{"compound": "La₂YGe₂", "space_group": "P4/mbm", "method": "r²SCAN", "compression modulus [GPa]": 63}
{"compound": "AgCuGa₂Te₃S", "space_group": "Cm", "system": "ε_biax = +3% in the (001) plane, all other strains zero", "method": "GGA-PBEsol", "lowest zone-center optical phonon frequency (negative if imaginary) [cm^-1]": 48.49}
{"compound": "Zr5Ga3O", "space_group": "P63/mcm", "system": "Hf substituting for Zr (17-fold site), 1 in 20", "method": "r²SCAN", "lattice parameter a [Å]": 8.035, "lattice parameter c [Å]": 5.704, "mean distance between the dopant and its 2 nearest neighbours [Å]": 2.326, "change in average atomic volume [%]": -0.273}
{"compound": "ordered CdSn₀.₅Si₀.₅P₂", "space_group": "I4̄", "system": "electrons in the conduction band", "method": "HSE06 with spin–orbit coupling", "peak thermoelectric power factor per relaxation time at 300 K [×10¹⁰ W/(m K² s)]": 11, "peak thermoelectric power factor per relaxation time at 600 K [×10¹⁰ W/(m K² s)]": 38, "peak thermoelectric power factor per relaxation time at 900 K [×10¹⁰ W/(m K² s)]": 68}
{"compound": "CsVN₂", "space_group": "Fd3̄m", "method": "LDA", "lowest zone-center optical phonon frequency (negative if imaginary) [cm^-1]": 68.16}
{"compound": "LaTiPt₂Al", "space_group": "I4̄m2", "method": "r²SCAN", "compression modulus [GPa]": 129}
{"compound": "AgNi₂Se₃", "space_group": "P3̄m1", "method": "r²SCAN", "shortest Ni–Se bond length [Å]": 2.30, "shortest Ag–Ni bond length [Å]": 2.71}
{"compound": "GeSn₂Se₆", "space_group": "C2/m", "method": "r2SCAN+D3(BJ)", "atomic volume [A^3/atom]": 25.3}
{"compound": "MgInCu₃Ag", "space_group": "R3m", "method": "HSE", "DOS near EF (about ±0.2 eV) [states/eV per atom]": 0.381}
{"compound": "Ti₄AuAsN₂", "space_group": "P6̄m2", "method": "GGA-PBEsol", "computed band gap [eV]": 0.00}
{"compound": "Ca₂CuSn", "space_group": "P4/mmm", "method": "r²SCAN", "imaginary part of the interband dielectric function at 0.5 eV": 46, "imaginary part of the interband dielectric function at 0.75 eV": 30, "imaginary part of the interband dielectric function at 1 eV": 16, "imaginary part of the interband dielectric function at 1.25 eV": 14, "imaginary part of the interband dielectric function at 1.5 eV": 11, "imaginary part of the interband dielectric function at 2 eV": 13}
{"compound": "MgSn₂O₃", "space_group": "Pnma", "system": "substitutional Ce impurity at the Sn site (Ce(Sn)), 4c site at fractional coordinates (0.36, 0.25, 0.83), growth optimized for forming this defect", "method": "r2SCAN with HSE06 band edges", "defect formation energy ΔHD,q (q = +2, EF = EV) [eV]": 1.53, "defect formation energy ΔHD,q (q = +1, EF = EV) [eV]": 1.25, "defect formation energy ΔHD,q (q = 0, EF = EV) [eV]": 2.81, "defect formation energy ΔHD,q (q = -1, EF = EV) [eV]": 4.15, "defect formation energy ΔHD,q (q = -2, EF = EV) [eV]": 6.13}
{"compound": "Hf₂RhIrAs₂", "space_group": "Pm", "system": "substitutional C impurity at the As site (C(As)), Wyck. 1b, frac. coords. 0.12 0.5 0.88", "method": "DD-RSH-CAM", "remark": "further charges may be stable", "(-/+) thermodynamic transition level above the valence band edge [eV]": 0.12, "(-/+) thermodynamic transition level below the conduction band edge [eV]": 0.36}
{"compound": "TiAl₃(001) (I4/mmm) on top of MnO₂(100) (P4₂/mnm)", "method": "r2SCAN+rVV10 with HSE06 band edges", "remark": "this method failed a lab check: a barrier's change between two metals on one substrate", "ΦBn [eV]": 0.19, "ΦBp [eV]": 1.59}
{"compound": "IrCoGe", "space_group": "P4/nmm", "method": "r²SCAN", "heat of formation [eV/atom]": -0.06}
{"compound": "GaSe", "space_group": "P6̄m2", "method": "Boltzmann equation in r2SCAN+rVV10", "relative coherence contribution to the lattice thermal conductivity at 300 K (BTE, r2SCAN) [%]": 0.25, "lattice thermal conductivity anisotropy ratio κ_max/κ_min at 300 K (BTE, r2SCAN)": 15.37, "300 K lattice thermal conductivity (LTC) in the lowest-κ direction from r2SCAN Boltzmann transport calculations [W/mK]": 1.69, "mean phonon Γ/ω at 300 K (r2SCAN BTE) [%]": 0.70, "r²SCAN+rVV10 κl,avg at T = 300 K [W/mK]": 17.9, "observed": "thermal conductivity = 16.2 W/(m K) (single crystal, in the basal plane, 300 K, read from curves of Guseinov & Rasulov 1966)"}
{"compound": "Cu₂CdGeTe₁.₅Se₂.₅", "space_group": "I4̄2m", "system": "chemically disordered alloy", "method": "r2SCAN+rVV10", "atomic volume [A^3/atom]": 24.7}
{"compound": "ZnTiIrGa", "space_group": "F4̄3m", "method": "LDA", "electron effective mass [mₑ]": 1.71}
{"compound": "wulfenite (PbMoO₄)", "method": "r2SCAN with independent particles and HSE06's gap, where absorption reaches 1 per μm", "remark": "by direct transitions alone, 0.14 eV above the indirect gap", "photon energy at which the absorption coefficient reaches 1 μm⁻¹ [eV]": 3.89}
{"compound": "(011)-oriented MnOs surface", "space_group": "Pmma", "method": "r²SCAN", "workfunction [eV]": 4.59}
{"compound": "Sc₂IrZn", "space_group": "P4/mmm", "system": "193Ir nuclear gamma resonance (NGR) spectrum", "method": "r²SCAN", "Ir isomer shift relative to Ir metal [mm/s]": 1.33}
{"compound": "LaZr₃", "space_group": "P4/mmm", "method": "r²SCAN", "ε′(633 nm)": -13, "dielectric loss factor ε″ at 633 nm wavelength": 22}
{"compound": "orthorhombic LaRhO₃", "system": "temperature: 600 K", "method": "r²SCAN", "wavenumber below which vibrational modes carry 50% of the heat current [cm^-1]": 66, "wavenumber below which vibrational modes carry 90% of the heat current [cm^-1]": 211}
{"compound": "Ca₃Al₂O₆", "space_group": "I4/mmm", "system": "electrons in the conduction band", "method": "r2SCAN with spin–orbit coupling", "Seebeck coefficient α for a doping density of 1e+18/cm³ at 300 K [μV K⁻¹]": -495, "Seebeck coefficient α for a doping density of 1e+19/cm³ at 300 K [μV K⁻¹]": -306, "Seebeck coefficient α for a doping density of 1e+20/cm³ at 300 K [μV K⁻¹]": -162, "Seebeck coefficient α for a doping density of 1e+21/cm³ at 300 K [μV K⁻¹]": -46}
{"compound": "PdAu2In", "space_group": "I-4m2", "method": "r²SCAN", "lattice parameter a [Å]": 4.143, "lattice parameter c [Å]": 8.138, "calculated density [g/cm³]": 14.62, "mean nearest-neighbour (NN) spacing [Å]": 2.904, "shortest interatomic distance d_min [Å]": 2.904}
{"compound": "α-Sr₂VO₄", "space_group": "I4/mmm", "system": "substitutional Lu impurity at the Sr site (Lu(Sr)), substituted fraction x = 1/10", "method": "r2SCAN+D3(BJ)", "DOS near EF (about ±0.4 eV) [states/eV per atom]": 0.223, "spin polarisation near the Fermi level [%]": 96.00, "total magnetization of the cell [μB]": 6, "highest spin magnetic moment among all atomic sites [μB]": 1.173}
{"compound": "Na2CuAlF7", "space_group": "Imma", "method": "r2SCAN+U", "formation energy relative to the convex hull [meV/atom]": 13, "calculated density [g/cm³]": 3.44}
{"compound": "C-type Y₂O₃", "method": "r2SCAN+U", "G-modulus [GPa]": 66, "E-modulus [GPa]": 173, "observed": "shear modulus = 67 GPa, Young's modulus = 173 GPa"}
{"compound": "MgZrTe₂", "space_group": "P6₃/mmc", "system": "at 2 gigapascals", "method": "LDA", "remark": "doubtful: the gap is so narrow that the bands may be inverted", "hole effective mass mh* harmonically averaged over directions [mₑ]": 0.849}
{"compound": "ordered InSe₀.₇₅S₀.₂₅", "space_group": "P6₃mc", "system": "temperature: 300 K", "method": "r2SCAN+rVV10", "median phonon group velocity (heat-carrying modes, minimum-κ direction) [km s⁻¹]": 1.1, "median relaxation time of heat-carrying phonons along the lowest-κ direction [ps]": 84}
{"compound": "Ga₂Al₄P₃As₃", "space_group": "Cm", "method": "MACE-MPA-0 (machine-learned potential)", "compression modulus [GPa]": 84}
{"compound": "TiGa₃", "space_group": "Pm3̄m", "method": "r2SCAN+SOC", "computed band gap [eV]": 0.00, "observed": "TiGa3 (tetragonal, I4/mmm): band gap = 0 eV (a metal, no gap)"}